Formula & Space group & Method & Result & expt. \\
\hline
KSnBr2F & Imm2 & r²SCAN+rVV10 & highest Γ-point phonon frequency without LO–TO splitting 230 1/cm & - \\
selenium dioxide (SeO2) & Pmc21 & r²SCAN & highest Γ-point phonon frequency without LO–TO splitting 936 1/cm; frequency of the most intense Raman mode in the 120–400 cm⁻¹ range 246 1/cm; absolute Raman efficiency of the dominant line in the 120–400 cm⁻¹ window 259.5 10⁻⁹ per cm and steradian; Raman efficiency summed over all non-longitudinal modes between 120 and 400 cm⁻¹ 1025.2 10⁻⁹ per cm and steradian; area of the most intense Raman band in the 120–400 cm⁻¹ range as a percentage of the full-spectrum area 11 % & - \\
KAu(SH)2 & C2 & r²SCAN+rVV10 & highest Γ-point phonon frequency without LO–TO splitting 2452 1/cm; frequency of the most intense Raman mode in the 120–400 cm⁻¹ range 287 1/cm; absolute Raman efficiency of the dominant line in the 120–400 cm⁻¹ window 266.3 10⁻⁹ per cm and steradian; Raman efficiency summed over all non-longitudinal modes between 120 and 400 cm⁻¹ 660.1 10⁻⁹ per cm and steradian; area of the most intense Raman band in the 120–400 cm⁻¹ range as a percentage of the full-spectrum area 7 % & - \\
YTiNbO6 & Cm & r²SCAN & highest Γ-point phonon frequency without LO–TO splitting 816 1/cm; frequency of the most intense Raman mode in the 120–400 cm⁻¹ range 156 1/cm; absolute Raman efficiency of the dominant line in the 120–400 cm⁻¹ window 330.9 10⁻⁹ per cm and steradian; Raman efficiency summed over all non-longitudinal modes between 120 and 400 cm⁻¹ 983.0 10⁻⁹ per cm and steradian; area of the most intense Raman band in the 120–400 cm⁻¹ range as a percentage of the full-spectrum area 18 % & - \\
SrIn2Ga2 & I4/mmm & r²SCAN & highest Γ-point phonon frequency without LO–TO splitting 231 1/cm; lowest optic-mode frequency ω_opt,min 37 1/cm; frequency ω for in-phase motion of strontium and its periodic copies 81 1/cm & - \\
Rb2Pd3PtO6 & R-3m & r²SCAN & highest Γ-point phonon frequency without LO–TO splitting 586 1/cm; IR intensity ratio I_max/ΣI 40 %; IR intensity of the strongest mode 1840 km/mol per formula unit; volume-normalised total infrared band strength 21.65 km/mol per Å³ & - \\
LaY2Si2 & Cmmm & r²SCAN & highest Γ-point phonon frequency without LO–TO splitting 350 1/cm; lowest optic-mode frequency ω_opt,min 81 1/cm; frequency ω for in-phase motion of lanthanum and its periodic copies 82 1/cm & - \\
CaCu2P2 & I4/mmm & r²SCAN & highest Γ-point phonon frequency without LO–TO splitting 373 1/cm; lowest optic-mode frequency ω_opt,min -61 1/cm & - \\
Pb2OF2 & P42/mcm & r²SCAN+rVV10 & highest Γ-point phonon frequency without LO–TO splitting 450 1/cm; frequency of the most intense Raman mode in the 120–400 cm⁻¹ range 139 1/cm; absolute Raman efficiency of the dominant line in the 120–400 cm⁻¹ window 503.7 10⁻⁹ per cm and steradian; Raman efficiency summed over all non-longitudinal modes between 120 and 400 cm⁻¹ 716.1 10⁻⁹ per cm and steradian; area of the most intense Raman band in the 120–400 cm⁻¹ range as a percentage of the full-spectrum area 69 % & - \\
BiInF6 & R-3 & r²SCAN+rVV10 & highest Γ-point phonon frequency without LO–TO splitting 547 1/cm; frequency of the most intense Raman mode in the 120–400 cm⁻¹ range 254 1/cm; absolute Raman efficiency of the dominant line in the 120–400 cm⁻¹ window 51.7 10⁻⁹ per cm and steradian; Raman efficiency summed over all non-longitudinal modes between 120 and 400 cm⁻¹ 67.6 10⁻⁹ per cm and steradian; area of the most intense Raman band in the 120–400 cm⁻¹ range as a percentage of the full-spectrum area 55 % & - \\
LuHg8Ga & R-3m & r²SCAN & highest Γ-point phonon frequency without LO–TO splitting 102 1/cm; lowest optic-mode frequency ω_opt,min -11 1/cm & - \\
potassium graphite (KC8) & P6/mmm & r²SCAN & highest Γ-point phonon frequency without LO–TO splitting 1349 1/cm; lowest optic-mode frequency ω_opt,min 77 1/cm; RMS phonon frequency 911 1/cm & KC8 (stage-1 graphite intercalation compound, Fddd): highest zone-centre phonon = 1510 cm⁻¹ (300 K, Raman spectroscopy) \\
rhombohedral perovskite potassium niobate & - & r²SCAN & highest Γ-point phonon frequency without LO–TO splitting 591 1/cm; absolute Raman efficiency of the dominant line in the 700–1400 cm⁻¹ window 0.0 10⁻⁹ per cm and steradian; Raman efficiency summed over all non-longitudinal modes between 700 and 1400 cm⁻¹ 0.0 10⁻⁹ per cm and steradian & highest zone-centre phonon = 600 cm⁻¹ (A1(TO) frequency) \\
SrAl2Si2 & P-3m1 & r²SCAN & highest Γ-point phonon frequency without LO–TO splitting 371 1/cm; lowest optic-mode frequency ω_opt,min 112 1/cm; frequency ω for in-phase motion of strontium and its periodic copies 109 1/cm & - \\
sodium metaborate (NaBO2) & R-3c & r²SCAN & highest Γ-point phonon frequency without LO–TO splitting 1582 1/cm; frequency of the most intense Raman mode in the 120–400 cm⁻¹ range 136 1/cm; absolute Raman efficiency of the dominant line in the 120–400 cm⁻¹ window 4.1 10⁻⁹ per cm and steradian; Raman efficiency summed over all non-longitudinal modes between 120 and 400 cm⁻¹ 11.2 10⁻⁹ per cm and steradian; area of the most intense Raman band in the 120–400 cm⁻¹ range as a percentage of the full-spectrum area 6 % & - \\
YThCu4 & Imm2 & r²SCAN & highest Γ-point phonon frequency without LO–TO splitting 206 1/cm; lowest optic-mode frequency ω_opt,min 31 1/cm; frequency ω for in-phase motion of yttrium and its periodic copies 125 1/cm & - \\